Calculated properties

Hf3NbCu4 [P4/mmm] / GGA-PBEsol / V/N 15.9 Å³ per atom
Hf2Sn [I4/mmm] / PET-OMAD-S (machine-learned potential) / V/N 21.3 Å³ per atom
ScZr12Zn3 [P4/mmm] / r²SCAN / V/N 21.2 Å³ per atom
chalcopyrite ZnSiAs2 / PET-OMat-S+D3(BJ) (machine-learned potential) / V/N 21.4 Å³ per atom
Sr2LiAuIn4 [Amm2] / GGA-PBEsol / V/N 25.1 Å³ per atom
CsRb(BH4)2 [R-3m] / r²SCAN / V/N 15.1 Å³ per atom
Ca3Ni7C2 [R-3m] / r²SCAN / V/N 13.0 Å³ per atom
Ba2MnTeO6 [Fm-3m] / SevenNet-l3i5 (machine-learned potential) (remark: not the ground state) / V/N 14.5 Å³ per atom [experimental value: volume = 13.82 Å³/atom (2 K, diffraction)]
Tl2Nb3Se6 [R32] / r²SCAN / V/N 24.6 Å³ per atom
BaO4 [P2/m] / r²SCAN+rVV10 / V/N 15.0 Å³ per atom
Sr2Sb3AsP2 [P1] / r²SCAN / V/N 28.9 Å³ per atom
C14H16F2O2 [P-1] / r²SCAN+rVV10 / V/N 8.6 Å³ per atom
Cu2Mg11O13 [C2/m] / r²SCAN / V/N 9.4 Å³ per atom
RuPtAl2 [P4/mmm] / LAK / V/N 13.9 Å³ per atom
Al2SiS [I-42d], ε_[100] = -1%, uniaxial / GGA-PBEsol / V/N 21.5 Å³ per atom
TaNb2Rh3 [P4/mmm] / SG4 / V/N 15.3 Å³ per atom